With r2SCAN+U, we obtain for Zn2Fe3CrO8 (R-3m, #166) a volume per atom of 11 Å3/atom.
Calculations on ZrSiO4 (zirconium silicate) (P63mc, #186) with MACE-MPA-0 (machine-learned potential) yield a volume per atom of 24 Å3/atom. Measurements on ZrSiO4 (I41/amd) find a volume of 10.88 Å³/atom (diffraction).
With DFT-PBEsol, we obtain for ordered Cd0.625Hg0.375S (P3m1, #156) (ε_biax = -1% in the (0001) plane) a volume per atom of 25 Å3/atom.
Calculations on Sc3AgGa3 (C2/m, #12) with DFT-r2SCAN yield a volume per atom of 19 Å3/atom.
With DFT-r2SCAN, we obtain for MnGa2Al6 (P-62m) (+1% uniaxial strain along [0001]) a volume per atom of 15 Å3/atom.
Calculations on Ca2RuIr3Ga4 (P-4m2, #115) with DFT-r2SCAN yield a volume per atom of 18 Å3/atom.
Calculations on WO3 (tungsten trioxide) (R3c, #161) with r2SCAN+U yield a volume per atom of 13 Å3/atom. In experiments on WO3 (P21/c), the volume is 13.22 Å³/atom (diffraction).
Calculations on MnPtSe3S (Pm) with r2SCAN+rVV10 yield a volume per atom of 21 Å3/atom.